Simulation summary

MgNiVO(PO4)2 (Pnma, No. 62) by r²SCAN+U → Bader volume averaged over Mg sites 5.7 Å^3, Bader volume averaged over Ni sites 8.7 Å^3, Bader volume averaged over V sites 7.0 Å^3, Bader volume averaged over P sites 2.8 Å^3, Bader volume averaged over O sites 14.6 Å^3
Fe2Rh3Si (P-3m1) by r²SCAN → formation enthalpy -0.45 eV per atom
Y2Mo4Ga3C3 (C2/c, No. 15) by r²SCAN → Bader volume averaged over Y sites 14.4 Å^3, Bader volume averaged over Mo sites 14.6 Å^3, Bader volume averaged over Ga sites 19.3 Å^3, Bader volume averaged over C sites 10.9 Å^3
Ga2SiSe (I-42d, No. 122) by HSE (remark: doubtful: two programs disagree under PBEsol) → shortest bond length from Ga to its first coordination sphere 2.388 Å
TaAl5 (P6_322, No. 182) by r²SCAN → real dielectric function ε_1(633 nm) 6.6, ε″(633 nm) 28
NaTl2MnCl6 (I4/m, No. 87), neutral interstitial thallium, 30-atom supercell, referenced to the pure elements by r²SCAN → defect formation energy -0.29 eV
PtCoO2 (R-3m, No. 166), at 15 GPa by r²SCAN → volume strain ε_V -5.052 %
BaAl2O4 (C2, No. 5) by vdW-DF3-opt2 (remark: doubtful) → volume 15.0 Å³/atom [experiment: BaAl2O4 (P6322): volume 14.88 Å³/atom (diffraction)]
wurtzite-stannite Cu2CdGeS4, germanium monovacancy by r²SCAN with HSE06 band edges → (2+/1+) charge transition level above the VBM 0.23 eV, (2+/1+) charge transition level below the CBM 1.45 eV, (1−/2−) charge transition level above the VBM 1.24 eV, (1−/2−) charge transition level below the CBM 0.43 eV
Ti4AuSbN2 (P-6m2, No. 187) by r²SCAN → absorption cross section per unit volume of a small sphere in water from 400 to 700 nm 17 μm²/μm³, absorption cross section per unit volume of a small sphere in water from 700 to 1350 nm 4.7 μm²/μm³
RhSeCl (P3m1, No. 156) by r²SCAN+rVV10 → mean Bader charge on rhodium atoms 0.51 e, mean Bader charge on selenium atoms -0.02 e, mean Bader charge on chlorine atoms -0.49 e
BeO(10-10) [P6_3mc] on a TlSe(110) [I4/mcm] substrate by r²SCAN+rVV10 with HSE06 band edges → valence band lineup (film measured from the substrate) -4.15 eV, conduction band lineup (film measured from the substrate) 4.92 eV
CdHgZn2S4 (I-4) by Stillinger-Weber (force field) → minimum optical phonon frequency ω_min at the Γ point (imaginary modes negative) 102.9 cm^-1
Sm2O2S (P-3m1, No. 164) by r²SCAN (remark: 4f levels left out) → calculated direct band gap 3.81 eV
antifluorite Mg2C, (111)-oriented surface by r²SCAN → E_surf 0.97 J/m2
AgZnInTe3 (Cm), temperature: 300 by Boltzmann equation in PET-MAD, on a structure that the potential relaxed and DFT didn't → mean LTC at 300 K (phonon Boltzmann equation, machine-learned force field) 2.93 W/(m K), largest principal value of the lattice thermal conductivity tensor at 300 K (machine learning interatomic potential, phonon BTE) 3.03 W/(m K), smallest eigenvalue of κ_lat (ML potential, phonon BTE, T = 300 K) 2.79 W/(m K), κ_L,max/κ_L,min at 300 K (MLIP, BTE) 1.09, average lattice thermal conductivity without isotope scattering at 300 K from the Boltzmann transport equation with a machine-learned interatomic potential 2.95 W/(m K), MLIP-BTE average phonon linewidth normalized by frequency at 300 K 2.45 %